First-principles data

Crystal & Space group & System & Functional & Remark & Result & experiment \\
\hline
IrPd2In3 & Cmmm & - & r2SCAN & - & shortest Ir–In bond length 2.80 angstrom; shortest Pd–In bond length 2.80 angstrom & - \\
La2NiTiO6 & P21/c & - & HSE06 & - & maximum magnitude of the atomic-sphere moment μ(Ni) 1.71 μ_B & ordered moment = 2.05 μB (for Ni, 1.5 K, neutron powder diffraction) \\
HfPtGa5 & P4/mmm & - & r2SCAN & - & ωp 5.67 eV; rms Fermi velocity ⟨v_F²⟩^(1/2) 7.76 ×10⁵ m/s; ρλ 12.6 ×10⁻¹⁶ Ω m²; minimum plasma energy ħω_p 4.29 eV; largest principal value of ωp 6.24 eV; product of bulk resistivity and mean free path (ρ0λ) along the optimal axis 10.7 ×10⁻¹⁶ Ω m² & - \\
FrHgCl2 & I4mm & - & r2SCAN+rVV10 & - & cell volume per atom 33.5 A^3/atom & - \\
P-43m Cu3TaS4(100) covered by Fm-3m Ag(100), fit 4 & - & - & r2SCAN+rVV10 with HSE06 band edges & this method failed a lab check: a barrier's change between two metals on one substrate & n-type Schottky barrier 0.851 eV; p-type Schottky barrier 2.00 eV & - \\
V2CrGe & P42/mmc & (001) surface, ending in half a plane of Cr over V2Ge & r2SCAN & - & outward shift δz of outer Cr atoms with respect to mid-slab 0.00 angstrom & - \\
YMgInS4 & Imma & - & HSE06 & - & clamped-ion dielectric permittivity ε(∞) 5.47; index of refraction (n) 2.34; optical birefringence 0.049; reflectivity below the band gap 0.161; electronic polarizability 23.4 Å³ per formula unit & - \\
LaScO3 & R-3c & - & r2SCAN & - & cell volume per atom 13.3 A^3/atom & LaScO3 (Pnma): volume = 13.31 Å³/atom (diffraction) \\
Mn3Ru3ZnP4 & P-6m2 & - & r2SCAN & - & total magnetic moment per atom 0.00 Bohr magnetons per atom & - \\
KScRu2O6 & Imm2 & - & PBEsol & - & total magnetic moment per atom 0.00 Bohr magnetons per atom & - \\
Na5PS4Cl2 & Amm2 & - & r2SCAN & - & per-atom electron population of the occupied P(3p) states 2.8; per-atom electron population of the occupied S(3p) states 4.9; occupied S 3p band centre relative to the VBM -1.81 eV; per-atom electron population of the occupied Cl(3p) states 5.8; occupied Cl 3p band centre relative to the VBM -2.57 eV & - \\
La3SbO4Cl4 & Pmm2 & - & r2SCAN with spin–orbit coupling & - & magnitude of the valence-band spin splitting 0.00 meV; conduction-band spin splitting 0.00 meV; conduction band spin splitting parameter αc 0.07 eV Å & - \\